Simulation summary

[r²SCAN] Mg2ZnGa3 (space group Fmmm): average Bader charge of Mg = 1.58 e, average Bader charge of Zn = -0.61 e, average Bader charge of Ga = -0.85 e
[HSE06] TlCrBr3 (space group Pm-3m, cubic): computed bandgap energy = 0.00 eV
[r²SCAN] Nb5Ge3 (space group I4/mcm), Nb 3d core level, reference: niobium, in space group 229: XPS binding energy referenced to EF = 203.38 eV, core-level ΔEb = 1.08 eV, initial-state BE shift = 1.11 eV, core-level shift due to final-state effects = -0.03 eV
[AK13] ordered Zn0.5Cd0.5Se (space group Cm, monoclinic), under 1 GPa pressure: average electronic part of the relative permittivity = 5.571, orientationally averaged refractive index in the long-wavelength limit = 2.360
[PBEsol] Ca2Fe2Ga2C (space group C2/m, monoclinic): ρ_calc = 4.897 g/cc, mean nearest-neighbor separation = 2.177 Å, a-axis lattice constant = 10.72 Å, unit cell dimension b = 4.001 Å, lattice parameter c = 7.099 Å, average Ga-site bond length (3 nearest neighbors) = 2.361 Å
[PBEsol] Fe7Ni2 (space group P-31m, trigonal) (remark: doubtful: the cell isn't fully relaxed): atomic volume = 10.1 Å³/atom
[r²SCAN] FrTa(PO4)2 (space group C2/m, monoclinic): electron effective mass along the b axis = 0.70 mₑ, electron effective mass along [100] = 1.8 mₑ, electron effective mass perpendicular to the ab plane = 21 mₑ
[r²SCAN] Y5Al2Ge (space group I4/mcm, tetragonal): dNN(Al–Al) = 2.73 Å, minimum Y–Al interatomic distance = 3.07 Å, minimum Y–Ge interatomic distance = 3.23 Å
[PET-OMat-S (machine-learned potential)] Heusler MnPd2In, under 2.5 GPa pressure: lowest zone-centre optic mode frequency (negative when imaginary) = 110.5 cm⁻¹
[r2SCAN+rVV10] Mg2SCl2 (space group P-3m1): in-plane (ab) electron effective mass = 0.39 mₑ, electron mass parallel to the c-axis = 1.4 mₑ
[r2SCAN+rVV10] C10H16B2Cl6P2 (space group Cmc21): hole mass parallel to the c-axis = 4.4 mₑ, effective hole mass parallel to a = 16 mₑ, effective mass of holes in the b direction = 16 mₑ
[r2SCAN+DMFT at 600 K with U = 6.6 eV, J = 0.88 eV and a fixed double counting, paramagnetic] WMnIr2 (space group Pmm2, orthorhombic), u: 6.6, j: 0.88, double counting: fixed, bands: r2scan, kelvin: 600: energy gap from paramagnetic DMFT = 0.0 eV, DMFT long-time local moment along one axis in the paramagnetic state, maximum over sites = 2.26 μB, largest instantaneous local magnetic moment along one axis from DMFT = 2.92 μB
[HSE06] Bi2W3O12 (space group P21/c, monoclinic): atomic volume = 14.3 Å³/atom
[HSE06] TlFe2Cl6 (space group C2): computed smallest direct band-gap energy Eg,dir = 1.88 eV, computed band gap including spin-orbit coupling = 1.79 eV
[r2SCAN + SOC] ordered ZnTe0.5Se0.5 (space group I-42d, tetragonal), conduction-band electrons: thermoelectric power (TEP) at 900 K with doping of 1e+18 per cubic centimetre = -372 uV/K, thermoelectric power (TEP) at 900 K with doping of 1e+19 per cubic centimetre = -188 uV/K, thermoelectric power (TEP) at 900 K with doping of 1e+20 per cubic centimetre = -81 uV/K
[r²SCAN] BaBi2Ta2O9 (barium bismuth tantalate) (space group Cmc21, orthorhombic): energy above the convex hull = 0.0 meV per atom, cohesive energy = 6.01 eV/atom, ρ_calc = 8.82 g/cc, formation energy per atom including spin-orbit coupling = -2.507 eV/atom
[r2SCAN+rVV10 with HSE06 band edges] SrThBr6 (space group Pmma), Y on Th's site (remark: further charges may be stable): zero-phonon line for electron capture in charge state 0 = 2.91 eV, E_rel (e⁻ capture at q = 0) = 1.05 eV, mean energy of the phonons coupled to electron capture by a center of charge 0 = 17 meV, lower limit of the Huang-Rhys parameter for electron capture at q = 0 = 60.1, classical nonradiative multiphonon (NMP) barrier for electron capture in charge state 0 = 0.83 eV, luminescence band maximum for radiative capture of an electron by the defect with charge 0 = 1.87 eV
[r²SCAN] Hf2Cu4ZnAl (space group P-3m1, trigonal): interband part of Im ε(ω) at a photon energy of 0.5 eV = 43, interband part of Im ε(ω) at a photon energy of 0.75 eV = 31, interband part of Im ε(ω) at a photon energy of 1 eV = 28, interband part of Im ε(ω) at a photon energy of 1.25 eV = 22, interband part of Im ε(ω) at a photon energy of 1.5 eV = 20, interband part of Im ε(ω) at a photon energy of 2 eV = 17
[r²SCAN] LiCu3Zr2O6 (space group P63/mcm, hexagonal): magnetization M = 0.00 μ_B/atom
[r²SCAN] LaMg2Si2 (space group I4/mmm): atomic volume = 21.6 Å³/atom
[r2SCAN with HSE06 band edges] InS (indium monosulfide) (space group Pnnm, orthorhombic), chlorine atom occupying a sulfur lattice site (Cl_S), in the growth regime where the defect forms most readily: charge-state +1 formation energy (EF at the VB maximum) = -0.99 eV
[r2SCAN+U+rVV10 shifted to the HSE06 gap] CrF5 (space group P21): long-wavelength index of refraction = 1.78, electronic part of the relative permittivity (εel) = 3.15, index of refraction n for 589 nm light = 1.83, optical birefringence (λ → ∞) = 0.140, birefringence (λ = 589 nm) = 0.159, Abbe no. = 18
[SevenNet-l3i5 (machine-learned potential)] Au2Ag3 (space group R-3m, rhombohedral), using the Ni2Ag3 cell parameters: lowest zone-centre optic mode frequency (negative when imaginary) = 40.68 cm⁻¹
[r2SCAN+rVV10 with HSE06 band edges] WS2 on Bi2Se3: conduction band discontinuity ΔEc (positive if higher in WS2) = 1.56 eV
[HSE06 + SOC] AgCuAl2Te4 (space group I-42m, tetragonal): undoped electrical conductivity over relaxation time along the a axis at 900 K = 0.0014 ×10¹⁸ per Ω m s, intrinsic c-axis conductivity normalised by the relaxation time τ at 900 K = 0.0010 ×10¹⁸ per Ω m s
[MACE-MPA-0 (machine-learned potential)] ordered RuIn0.2Al0.8 (space group P4/mmm, tetragonal): VRH shear modulus G = 104.7 GPa, E_VRH = 263.3 GPa, C11 = 315.2 GPa, C12 = 104.3 GPa, C13 = 121.3 GPa, C33 = 306.4 GPa
[LDA] NSe (space group C2/c): atomic volume = 16.4 Å³/atom
[r2SCAN, for the best-conducting or the mean polarisation] Rb2Mg5Ga3 (space group I4/mmm, tetragonal): lowest plasmon resonance energy (max-conductivity or avg. polarization) = 9.78 eV
[r²SCAN] LiBiF4 (space group I41/a): root-mean-square displacement of Li along one axis at 0 K = 0.084 Å, root-mean-square displacement of Bi along one axis at 0 K = 0.033 Å, root-mean-square displacement of F along one axis at 0 K = 0.068 Å
[r²SCAN] Ca4Pt3Cu (space group Pmm2, orthorhombic): average Bader volume per Ca atom = 14.3 Å^3, average Bader volume per Pt atom = 33.4 Å^3, average Bader volume per Cu atom = 26.2 Å^3
[PBEsol] Au6In5Bi (space group R32, rhombohedral): atomic volume = 22.4 Å³/atom
[r²SCAN] GdRh5 (space group P6/mmm, hexagonal): atomic volume = 16.7 Å³/atom; vs experiment: volume = 16.60 Å³/atom (diffraction)